Task: estimate the r2SCAN result for rhombohedral Ga7P2As2Sb3 in R3m.
Answer: average volume per atom 24.6 A^3/atom

Q: What does r2SCAN+rVV10 give for V2O5 in C2/m?
A: The average volume per atom is 12.3 A^3/atom.
In experiments on it, the volume is 12.42 Å³/atom (diffraction).